Simulation summary

tetragonal lanthanum iron oxide LaFeO3 (P4mm, tetragonal) / r2SCAN+U / heat of formation: -2.78 eV/atom; vs experiment: LaFeO3 (Pnma): formation enthalpy = -1374 kJ/mol, or -2.848 eV/atom (298 K)
monoclinic copper hafnium tantalum telluride CuHfTaTe5 (P21/m, monoclinic) / r2SCAN+rVV10 / heat of formation: -0.47 eV/atom
TiNiGe (P-62m) / r2SCAN-L / heat of formation: -0.61 eV/atom
AlPO2S2 (P1) / r2SCAN / heat of formation: -1.73 eV/atom
tetragonal zinc indium tin phosphide ZnIn2SnP4 (I-4, tetragonal) / r2SCAN / heat of formation: -0.32 eV/atom
trigonal indium gallium aluminum nitride InGa4AlN6 (P3m1, trigonal) / PBEsol / heat of formation: -0.59 eV/atom
hollandite-type MnO2 / r2SCAN+U / heat of formation: -1.83 eV/atom; vs experiment: MnO2 (P42/mnm): formation enthalpy = -520 kJ/mol (298 K, Kubaschewski thermochemical tables)
tetragonal intermetallic TaNbPd (I4mm, tetragonal) / r2SCAN / heat of formation: -0.22 eV/atom
orthorhombic scandium palladium germanide Sc4PdGe3 (Pmm2, orthorhombic) / r2SCAN / heat of formation: -0.87 eV/atom
rhombohedral Y2GeTe (R3m, rhombohedral) / r2SCAN+rVV10 / heat of formation: -1.35 eV/atom
tetragonal lanthanum iridium zinc phosphide La2Ir4ZnP3 (P-4m2, tetragonal) / r2SCAN / heat of formation: -1.00 eV/atom
tetragonal intermetallic Nb2Ru3Al (P4/mmm, tetragonal) / MACE-MPA-0 (machine-learned potential) / heat of formation: -0.45 eV/atom
monoclinic calcium rhodium carbide Ca4Rh3C5 (C2/m, monoclinic) / r2SCAN / heat of formation: -0.29 eV/atom
monoclinic lead neptunium sulfide Pb2Np3S8 (C2/m, monoclinic) / r2SCAN+rVV10 / heat of formation: -1.39 eV/atom
orthorhombic Ta2Nb2AsBi3 (Pmm2, orthorhombic) / r2SCAN / heat of formation: 0.17 eV/atom
cubic Rb3PSe4 (I-43m, cubic) / r2SCAN / heat of formation: -1.01 eV/atom
rhombohedral Mg2SiO4 (R-3, rhombohedral) / HSE06 / heat of formation: -2.91 eV/atom; vs experiment: Mg2SiO4 (forsterite, Pnma): formation enthalpy = -2173 kJ/mol (298.15 K)
Bi2Ge2O7 (Fd-3m) / HSE06 / heat of formation: -1.37 eV/atom
monoclinic ZrGe2N4 (Pm, monoclinic) / r2SCAN / heat of formation: -0.65 eV/atom
tetragonal Heusler Rh2FeSn / LDA / heat of formation: -0.20 eV/atom
rhombohedral magnesium bismuth selenide Mg2BiSe (R-3m, rhombohedral) / r2SCAN / heat of formation: -0.78 eV/atom
tetragonal iron selenide FeSe2 (P-421m, tetragonal) / r2SCAN / heat of formation: -0.15 eV/atom; vs experiment: FeSe2 (Pnnm): formation enthalpy = -108.7 kJ/mol (powder, 298.15 K, assessed thermochemical data)
tetragonal magnesium mercury zinc telluride Mg2HgZn2Te5 (I-4m2, tetragonal) / r2SCAN-L (remark: doubtful: it includes the strain energy of another functional's geometry) / heat of formation: -0.63 eV/atom
monoclinic copper silicide Cu2Si (Cm, monoclinic) / r2SCAN / heat of formation: 0.06 eV/atom